Crystal & Symmetry & System & Theory & Remark & Maximum zone-center phonon frequency (no LO-TO splitting) [cm⁻¹] & lab value \\
\hline
Pt3Cu3Ga2 & Pmmm & - & hybrid DFT (HSE06) & without LO-TO splitting & 211 & - \\
LaSeO3H & P2_1/m, No. 11 & - & SevenNet-l3i5+D3(BJ) (machine-learned potential) & without LO-TO splitting & 1397 & - \\
K3ClBr2 & P-3m1, No. 164 & - & DFT (r2SCAN) & without LO-TO splitting & 168 & - \\
SrO2 & P42/mnm & - & DFT (r2SCAN) & has imaginary modes; without LO-TO splitting & 993 & SrO2 (I4/mmm): highest zone-centre phonon = 865 cm⁻¹ (powder, Raman) \\
SrCu2Te2 & I4/mmm & -1.2% uniaxial strain along [100] & DFT (PBEsol) & without LO-TO splitting & 148 & - \\
CaSn2O5 & Cmcm, No. 63 & - & DFT (r2SCAN) & without LO-TO splitting & 736 & - \\
Cu3Nb(PO4)4 & Pm, No. 6 & - & DFT (r2SCAN) & has imaginary modes; without LO-TO splitting & 1233 & - \\
MnInAl2 & I4/mmm, No. 139 & - & hybrid DFT (HSE06) & doubtful; without LO-TO splitting & 237 & - \\
PdAl2 & Fm-3m, No. 225 & (001)-plane biaxial strain: +3.6%, cell clamped out of plane & DFT (r2SCAN) & without LO-TO splitting & 264 & - \\
T′-La2CuO4 & I4/mmm & - & PBEsol+U & without LO-TO splitting & 486 & La2CuO4 (Cmce): highest zone-centre phonon = 684 cm⁻¹ (10 K, infrared reflectance with Kramers-Kronig analysis) \\
InCrSnF6 & P3m1, No. 156 & - & r2SCAN+U+rVV10 & without LO-TO splitting & 542 & - \\
CdSnAsSb & I2_12_12_1, No. 24 & - & DFT (PBEsol) & without LO-TO splitting & 204 & - \\